Calculated properties

formula  space group  system  theory  remark  result  lab value
alabandite (manganese(II) sulfide)  -  -  DFT-HSE06  -  formation energy from the elements -1.2 eV per atom  formation enthalpy = -214 kJ/mol (298 K, thermochemical tables)
RbBiS2  C2/c  -  r2SCAN+rVV10  -  net spin moment 0.0 μ_B/atom  -
trigonal CaZn₂Sb₂  P-3m1, trigonal  P = 3 GPa  DFT-PBE  -  density of electronic states g(E) within roughly 0.2 eV on either side of the Fermi level 0.036 states/eV per atom  -
Pd3TlInSe2  R-3m  -  DFT-r2SCAN  -  net spin moment 0.0 μ_B/atom  -
zinc-blende ZnS  -  -1.5% biaxial strain parallel to (001)  DFT-PBEsol  -  lowest optical phonon frequency at Γ (imaginary shown as negative) 284.2 1/cm; κ_l,avg (300 K) 44.00 W/m·K; lattice thermal conductivity κ_⊥ (normal to c) at 300 K 43.16 W/m·K; κ_L,c(300 K) 45.68 W/m·K; average lattice thermal conductivity of the isotopically pure crystal at 300 K 51.57 W/m·K  unstrained ZnS (F-43m): thermal conductivity = 18.6 W/(m K) (polycrystal, 99.99% dense, 300 K, steady-state longitudinal heat flow), thermal conductivity = 27.2 W/(m K) (298 K, multispectral-grade CVD); unstrained ZnS (zincblende, F-43m): thermal conductivity = 0.26 W/(cm K) (300 K)
B2 MgAg  -  P = 10 GPa  DFT-r2SCAN  -  atomic volume 16 Å³/atom  MgAg (Pm-3m) at ambient pressure: volume = 16.85 Å³/atom (diffraction)
tetragonal GaAl₄As₅  I-4, tetragonal  -  DFT-PBEsol  -  calculated E_g (direct) 1.585 eV  -
monoclinic MnCr₂O₆  C2/m, monoclinic  -  DFT-r2SCAN  -  largest atomic magnetic moment 2.47 μB; saturation magnetization 0.00 T; E(lowest non-FM order) − E(FM) -8.2 meV per magnetic atom  -
NbWS4  Cm  sheet, 1 layer  PBE+D3(BJ)  -  energy of cleavage 0.6 J/m^2  -
orthorhombic antimony(III) oxide  Pccn, orthorhombic  -  r2SCAN, of the electrons alone, at long wavelengths  -  birefringence Δn 0.195; refractive index 2.250  size of the birefringence = 0.17 (valentinite, single crystal), refractive index = 2.35 (orthorhombic, at 589 nm)
hexagonal boron nitride  P-6m2, hexagonal  -  rev-vdW-DF2  -  bulk modulus B 138 GPa  BN (F-43m): bulk modulus = 377 GPa (synchrotron powder diffraction in a diamond anvil cell to 66 GPa)
PbZrS2  P63/mmc  no spin  DFT-r2SCAN  -  volumetric mass density 6.35 g/cc; atomization energy per atom 4.87 eV per atom; electronic density of states at the Fermi level N(E_F) 0.54 per eV per atom  -
(110) cubic NbCoPb surface  F-43m, cubic  4.2 Å slab  DFT-PBEsol  -  surface energy σ 1.8 J/m^2  -
AlB2-type lutetium diboride  -  -  DFT-r2SCAN  -  formation energy from the elements -0.8 eV per atom  -
orthorhombic ZrAl₂B₄  Immm, orthorhombic  -  DFT-PBEsol  -  formation energy from the elements -0.4 eV per atom  -
rhombohedral strontium nitride hydride  R-3m, rhombohedral  -  r2SCAN+rVV10  -  net spin moment 0.0 μ_B/atom  -
orthorhombic Sc₂HfSe₃S  Amm2, orthorhombic  -  r2SCAN+rVV10, for the best-conducting or the mean polarisation  above a zero of ε1 at 1.74 eV that is too damped to count  lowest plasmon energy for the electric field along the most conductive direction or averaged over directions 19.60 eV  -
TlAu3Se2  P-3m1  -  DFT-HSE06  -  net spin moment 0.0 μ_B/atom  -
tetragonal CaPd₂Si₂  I4/mmm, tetragonal  in the unit cell of CaNi₂Si₂  DFT-PBEsol  -  phonon resistivity ρ_ph perpendicular to c at T = 300 K 22.12 μΩ·cm; c-axis electron-phonon resistivity at 300 K 14.05 μΩ·cm; total EPC strength λ 0.380; electronic mean free path at T = 300 K 7.595 nm  -
monoclinic CoCrI₄  Pc, monoclinic  -  r2SCAN+U+rVV10  -  formation energy from the elements -0.4 eV per atom  -
rhombohedral Ga₂NP  R3m, rhombohedral  -  DFT-PBEsol  -  c33 249.9 GPa; c44 54.14 GPa; Poisson's ratio from the Hill-averaged bulk and shear moduli 0.282; Vickers hardness (empirical model) 8.591 GPa; aggregate compressional wave velocity V_P 6.166 km/s; aggregate shear-wave velocity V_S 3.399 km/s  -
WB2  R-3m  -  DFT-PBEsol  -  phonon resistivity ρ_ph perpendicular to c at T = 300 K 13.74 μΩ·cm; c-axis electron-phonon resistivity at 300 K 7.210 μΩ·cm; total EPC strength λ 0.477; electronic mean free path at T = 300 K 8.436 nm  WB2 (P63/mmc): resistivity = 23.49 μΩ cm (polycrystal, 295 K, four-point probe)
rhombohedral Li₃Ag₉Au₄Te₈  R3, rhombohedral  -  r2SCAN+rVV10  -  bulk modulus B 45 GPa  -
rhombohedral Ag₃NbSe₃S  R3m, rhombohedral  -  r2SCAN+rVV10  -  volumetric mass density 5.05 g/cc; formation energy ΔE_cp relative to the most competing phases 44 meV per atom; atomization energy per atom 3.89 eV per atom  -
KCdP  P63/mmc  -  r2SCAN+rVV10  -  shear modulus μ 24 GPa; elastic modulus (E) 59 GPa  -
tetragonal CaTh₂Ti₂N₆  I4/mmm, tetragonal  -  DFT-r2SCAN  -  volumetric mass density 7.43 g/cc; atomization energy per atom 6.42 eV per atom  -
rhombohedral PbMgSe₂  R-3m, rhombohedral  -  rev-vdW-DF2  -  atomic volume 25 Å³/atom  -
tetragonal Li₄PdPt₃H₄  P4/mmm, tetragonal  -  DFT-PBEsol  -  electron-phonon resistivity at 300 K 3 μΩ·cm  -
BaZnAl3  I4mm  -  DFT-r2SCAN  -  intrinsic coherence length ξ_0 from r²SCAN 2328 nm; intrinsic London penetration depth calculated with r²SCAN 51 nm; λ × mean-squared phonon energy 185.3 meV²; logarithmic average phonon frequency ω_log in r2SCAN 17.2 meV  -
ScAl3O6  R3  -  MACE-MPA-0 (machine-learned potential)  -  G_H 112.4 GPa; polycrystalline Young's modulus (Hill) 284.9 GPa; largest normal-mode wavenumber at the simulation cell's Brillouin-zone center 704.0 1/cm; ΔH_mix relative to Sc₂O₃ (R-3c) and Al₂O₃ (R-3c) 43.50 meV per atom; Poisson's ratio from the Hill-averaged bulk and shear moduli 0.268; aggregate compressional wave velocity V_P 9.528 km/s  -
PbSrZr2O6  Pmm2  -  DFT-r2SCAN  doubtful  m_e* 1.17 mₑ  -
orthorhombic YIn₂  Imma, orthorhombic  -  DFT-r2SCAN  -  formation energy from the elements -0.6 eV per atom  -